DFT results

Within r2SCAN+rVV10 shifted to the HSE06 gap, ordered Hg₀.₅Cd₀.₅S (space group I4̄2d, No. 122) is found to have a calculated absorption onset energy minus bandgap of 0.02 eV, a threshold energy for direct absorption of 10 per micrometer of 2.49 eV, an α_direct at λ = 589 nm of 7.7 per μm and an ideal PCE at 0.5 μm absorber thickness (direct transitions only) of 32.1 %.
CoRuNi2 (space group Pmm2) (Pmm2 order) was studied in DFT-r2SCAN, where its calculated band gap equals 0.00 eV.
C₈H₉BrOS (space group P1̄, No. 2) was studied in r2SCAN+rVV10, where its electric field gradient V_zz at O equals -19.6 ×10²¹ V/m², its electric field gradient asymmetry η at the oxygen nucleus equals 0.70, its O NQCC (absolute value) equals 12.1 MHz, its O NQR frequency ν_NQR (highest line) equals 3.38 MHz, its electric field gradient V_zz at S equals -26.8 ×10²¹ V/m² and its electric field gradient asymmetry η at the sulfur nucleus equals 0.67.
Within r2SCAN+rVV10, Ba2YSe3 (space group P-3m1) is found to have a visible light transmittance of a 10 nm film of 94 %, a width of the hyperbolic frequency range of 0.19 eV and an absorptive part ε_2 of the interband dielectric function averaged from 800 to 2500 nm of 8.2.
Ag₃Cd₂ (space group Immm, No. 71) (-4.5% uniaxial deformation along [001], cell otherwise fixed) was studied in DFT-r2SCAN, where its lowest zone-center optical phonon frequency (negative if imaginary) equals 53.26 cm^-1.
Sc2Ru5B2As (space group P4/mbm) was studied in DFT-r2SCAN, where its first-neighbor distance r(Ru–B) equals 2.20 Å, its first-neighbor distance r(Ru–As) equals 2.57 Å and its first-neighbor distance r(Sc–B) equals 2.68 Å.
ordered Mg₀.₇₅Hg₀.₂₅S (space group P4̄3m, No. 215) was studied in DFT (LDA), where its formation enthalpy equals -1.21 eV per atom.
Re_Si in amorphous Si–N–O (40 at.% Si, 40 at.% N and 20 at.% O) (⟨…⟩ over sites) was studied in DFT-HSE06 (remark: this method failed its lab check in oxides; a learned potential made the glass; only 3 of 6 sites gave a value), where its effective Hubbard correlation energy U of the defect in the +1 charge state equals 1.51 eV.
AuN₅O₁₄ (space group P2₁/c, No. 14) was studied in r2SCAN+rVV10, where its mean atoms-in-molecules (AIM) basin volume for Au equals 17.2 Å³, its mean atoms-in-molecules (AIM) basin volume for N equals 5.8 Å³ and its mean atoms-in-molecules (AIM) basin volume for O equals 13.8 Å³.
Ca₂I₆Mn (space group R3̄, No. 148) was studied in BEEF-vdW, where its magnetic moment equals 0.56 μ_B/atom.
CGe₄Si (space group P3m1, No. 156) (3 GPa) was studied in DFT (LDA), where its lowest zone-center optical phonon frequency (negative if imaginary) equals 65.27 cm^-1.
Ag₄Ca₅Ga (space group P4/mmm, No. 123) was studied in DFT-r2SCAN, where its first-neighbor distance r(Ca–Ga) equals 3.16 Å and its first-neighbor distance r(Ca–Ag) equals 3.18 Å.
Fe₄O₅ (space group Cmcm, No. 63) was studied in optB88-vdW, where its spin magnetic moment μ_S on the iron atom equals 3.39 μ_B and its spin magnetic moment μ_S on the oxygen atom equals 0.15 μ_B.
GeMg₆Sn₂ (space group P3̄m1, No. 164) was studied in r2SCAN + SOC, where its valence-band split-off energy equals 0.42 eV, its spin-orbit-induced spin splitting in the valence band equals 0.00 meV, its valence-band spin-splitting coefficient α equals 0.00 eV Å, its conduction-band spin splitting equals 0.00 meV and its CB spin-splitting coefficient α equals 0.00 eV Å.
Cu₄MgZr₃ (space group I4/mmm, No. 139) was studied in DFT-r2SCAN, where its bulk modulus K equals 116 GPa.
Within r2SCAN+D3(BJ), Pt₃S₃Se₅Ti (space group Pm, No. 6) is found to have a theoretical density of 7.449 g/cm3, a mean NN distance of 2.430 Å, an a of 6.180 Å, a lattice parameter b of 3.608 Å, a unit-cell parameter c of 11.24 Å and a β angle of the conventional unit cell of 90.88 deg.
Within DFT-r2SCAN, ordered In₀.₆Al₀.₄Sb(100) surface (space group Imm2, No. 44) (9.0 Å thick film) is found to have a calculated lowest direct bandgap of 1.043 eV.
GaLaSb₂ (space group P6/mmm, No. 191) was studied in r2SCAN+rVV10, where its width of the hyperbolic frequency range equals 0.00 eV and its absorptive part ε_2 of the interband dielectric function averaged from 800 to 2500 nm equals 38.
Within r2SCAN+rVV10 with HSE06 band edges, P63/mmc Ta4AlC3(0001) on I-42d CaGeN2(101) (remark: this method failed a lab check: a barrier's change between two metals on one substrate) is found to have a φ_Bn of 1.50 eV and a φ_Bp of 2.51 eV.
Within WC, MgO₂Sr (space group P4/mmm, No. 123) is found to have a hole effective mass m_h* harmonically averaged over directions of 1.037 m_e.
Within MACE-MPA-0 (machine-learned potential), In₂Se (space group P3̄m1, No. 164) ((112̄0) plane strained biaxially by -0.5%) is found to have a mean atomic volume of 28.4 Å^3/atom.
the ScSb–c-BN(001) interface was studied in DFT-r2SCAN, where its interfacial energy γ equals 2.84 J/m².
Within PBEsol+DMFT, MnSi2 (space group P6422) is found to have a largest paramagnetic-state d-shell local moment at long times of 0.664 μ_B, a largest instantaneous d-shell magnetic moment of 1.923 μ_B and a mass enhancement m*/m of 1.804.
When ZnS (F-43m) is measured, the longitudinal speed of sound is 5.36 km/s (sphalerite), the transverse speed of sound is 2.56 km/s (sphalerite) and the Debye temperature is 346 K (from elastic constants, from measured elastic constants). zinc-blende ZnS (space group F-43m) was studied in r2SCAN+D4, where its v_L equals 5.54 km/s, its v_T equals 2.93 km/s and its Debye temperature θ_D equals 358 K.
C₁₄H₁₁NO₂ (space group P1̄, No. 2) was studied in r2SCAN+rVV10, where its m_e* equals 1.60 m_e.
Within DFT-r2SCAN, InSiTe₃ (space group P3̄1m, No. 162) is found to have a Fröhlich-model mass m* of valence-band holes of 0.43 m_e and an electron Fröhlich mass of 0.28 m_e.
Within DFT-r2SCAN, B2AsP (space group P-4m2) is found to have a wavenumber of the most intense infrared band of 761 cm^-1, an intensity of the strongest infrared line of 81.8 km/mol, a combined IR intensity of all vibrational modes of 126 km/mol and a wavenumber of the highest-lying longitudinal polar phonon of 766 cm^-1.
Within DFT-r2SCAN, Au₄CaScZn₂ (space group R3̄m, No. 166) is found to have a Sc NQCC (absolute value) of 3.04 MHz, a Sc NQR frequency ν_NQR (highest line) of 0.652 MHz, an electric field gradient V_zz at Zn of 4.64 ×10²¹ V/m², an electric field gradient asymmetry η at the zinc nucleus of 0.00, a Zn NQCC (absolute value) of 13.7 MHz and a Zn NQR frequency ν_NQR (highest line) of 4.11 MHz.
Within r2SCAN + SOC, HfTiMn2 (space group P4/mmm) is found to have a net spin magnetization of 0.67 T.
As measured, Zr (hcp, P63/mmc) has a bulk modulus of 94.9 GPa. face-centered cubic Zr was studied in rVV10, where its bulk modulus K equals 93 GPa.
Within r2SCAN+U, BaF₄V (space group Cmcm, No. 63) is found to have a bulk modulus K of 50 GPa.
SrCo2O4 (space group Pmmn) was studied in DFT-HSE06, where its calculated minimum direct band gap equals 4.10 eV and its calculated band gap including spin-orbit coupling equals 4.02 eV.